At the DFT-r2SCAN level, hexagonal ZrMoC2 (P-6m2, No. 187) shows a phonon-induced electrical resistivity parallel to the basal plane at 300 K of 39.91 μΩ·cm, a c-axis ρ_e-ph at 300 K of 22.04 μΩ·cm, a λ_e-ph of 0.317 and an electron MFP at 300 K of 11.68 nm.
According to DFT-PBEsol, rhombohedral ordered W0.6Mo0.4 (R-3m, No. 166) has a phonon-induced electrical resistivity parallel to the basal plane at 300 K of 5.358 μΩ·cm, a c-axis ρ_e-ph at 300 K of 5.343 μΩ·cm, a λ_e-ph of 0.323 and an electron MFP at 300 K of 15.32 nm.
According to DFT-r2SCAN, rock-salt SnAs (Fm-3m) (+1% uniaxial strain along [001]) has a phonon-induced electrical resistivity parallel to the basal plane at 300 K of 9.582 μΩ·cm, a c-axis ρ_e-ph at 300 K of 11.42 μΩ·cm, a λ_e-ph of 0.588 and an electron MFP at 300 K of 9.686 nm. As measured, unstrained SnAs (Fm-3m) has a resistivity of 50 μΩ cm (298 K) and an electron–phonon coupling constant of 0.62 (by McMillan's formula, from transport and heat capacity measurements).
At the DFT-PBEsol level, RhAgCu2 (P4/mmm) (on the lattice of NiAgCu2) (remark: doubtful: the k-mesh, or the interpolation on it, may be too coarse) shows a phonon-induced electrical resistivity parallel to the basal plane at 300 K of 7.838 μΩ·cm, a c-axis ρ_e-ph at 300 K of 9.938 μΩ·cm, a λ_e-ph of 0.326 and an electron MFP at 300 K of 12.02 nm.